{"formula": "Ti2NbSi6", "sg": "C222", "xc": "DFT-HSE06", "theoretical Eg [eV]": 0.0}
{"formula": "ZrAsSe", "sg": "Immm", "xc": "DFT-r2SCAN", "theoretical Eg [eV]": 0.0}
{"formula": "orthorhombic HfTiV2N4", "sg": "Pmm2", "case": "uniaxially strained by +0.8% along [001]", "xc": "DFT-r2SCAN", "theoretical Eg [eV]": 0.0}
{"formula": "monoclinic InGa2BP4", "sg": "Pm", "case": "same cell size and shape as InGa2BAs4", "xc": "DFT (LDA)", "theoretical Eg [eV]": 0.2}
{"formula": "tetragonal CaNiRh2C", "sg": "P4/mmm", "xc": "DFT-r2SCAN", "theoretical Eg [eV]": 0.0}
{"formula": "monoclinic Na3Nd(BO3)2", "sg": "P21/c", "xc": "DFT-r2SCAN", "remark": "4f levels left out", "theoretical Eg [eV]": 4.5}
{"formula": "orthorhombic LiScUS4", "sg": "Imma", "xc": "DFT-HSE06", "theoretical Eg [eV]": 2.0}
{"formula": "tetragonal PbLa2Se4", "sg": "I-42d", "case": "start: r²SCAN", "observed": "PbLa2Se4 (I-43d): band gap = 1.26 eV (p-type)", "xc": "GW (G0W0@r2SCAN)", "theoretical Eg [eV]": 2.5}
{"formula": "tetragonal Cs2RbMnCl6", "sg": "I4/mmm", "xc": "DFT-HSE06", "theoretical Eg [eV]": 1.6}
{"formula": "monoclinic strontium yttrium tantalate", "sg": "P21/c", "observed": "optical gap = 4.7 eV (at room temperature, from the onset of optical absorption)", "xc": "an optimally tuned hybrid with spin-orbit coupling", "theoretical Eg [eV]": 6.3}
{"formula": "cubic NbRuIrZn", "sg": "F-43m", "xc": "DFT-r2SCAN", "theoretical Eg [eV]": 0.0}
{"formula": "hexagonal Al3BS6", "sg": "P63", "xc": "DFT-HSE06", "theoretical Eg [eV]": 3.9}
{"formula": "monoclinic Li2PbGeS3Se", "sg": "Cm", "xc": "DFT-PBEsol", "theoretical Eg [eV]": 1.8}
{"formula": "orthorhombic SnCl4·2H2O", "sg": "Pbcn", "xc": "DFT-HSE06", "theoretical Eg [eV]": 4.3}
{"formula": "Tb6NiBr10", "sg": "P-1", "xc": "DFT-HSE06", "remark": "4f levels left out", "theoretical Eg [eV]": 0.8}
{"formula": "orthorhombic Y2Co4AlGa3", "sg": "Amm2", "xc": "r2SCAN+rVV10", "theoretical Eg [eV]": 0.0}
{"formula": "tetragonal Rb2Mg2PSb", "sg": "P4mm", "xc": "GW (G0W0@r2SCAN)", "theoretical Eg [eV]": 2.1}
{"formula": "La3HfN4", "sg": "Cmmm", "xc": "DFT-r2SCAN", "theoretical Eg [eV]": 0.0}
{"formula": "rhombohedral La6TaO12", "sg": "R-3", "xc": "DFT-r2SCAN", "theoretical Eg [eV]": 0.0}
{"formula": "WAl2Cu", "sg": "P4/mmm", "case": "on the lattice of WPt2Cu", "xc": "DFT-PBEsol", "theoretical Eg [eV]": 0.0}
{"formula": "monoclinic La2NTeF", "sg": "C2/m", "case": "same cell size and shape as La2NSeF", "xc": "SG4", "theoretical Eg [eV]": 1.5}
{"formula": "monoclinic sodium zinc orthosilicate", "sg": "Pc", "xc": "DD-r2SCANH with spin-orbit coupling", "theoretical Eg [eV]": 7.4}
{"formula": "monoclinic Sr2CaBr6", "sg": "C2/m", "case": "uniaxially strained by +0.75% along [001]", "xc": "HSE06+D3", "theoretical Eg [eV]": 5.5}
{"formula": "dry ice (carbon dioxide)", "case": "at p = 2 GPa", "xc": "HSE06+D3", "theoretical Eg [eV]": 8.8}
{"formula": "rhombohedral neodymium aluminate", "xc": "DFT-HSE06", "remark": "4f levels left out", "theoretical Eg [eV]": 5.8}
{"formula": "TlCaScCl6", "sg": "P-31c", "xc": "r2SCAN+rVV10", "theoretical Eg [eV]": 3.5}
{"formula": "C15H20Cl2SiZr", "sg": "P-1", "xc": "r2SCAN+rVV10", "theoretical Eg [eV]": 3.1}
{"formula": "rhombohedral MgPb3S4(11-20) surface", "sg": "R-3m", "case": "film thickness 6.1 Å", "xc": "DFT-HSE06", "theoretical Eg [eV]": 0.9}
{"formula": "double perovskite strontium aluminum tantalate", "sg": "Fm-3m", "xc": "DD-RSH-CAM", "theoretical Eg [eV]": 6.4}
{"formula": "trigonal Zn3Ga3Si2TaO14", "sg": "P321", "xc": "DSH+SOC", "theoretical Eg [eV]": 5.9}
{"formula": "monoclinic La2Ge2VN5", "sg": "C2/c", "xc": "DFT-r2SCAN", "theoretical Eg [eV]": 1.2}
{"formula": "monoclinic NiPd2O3", "sg": "Pm", "xc": "DFT-r2SCAN", "theoretical Eg [eV]": 0.0}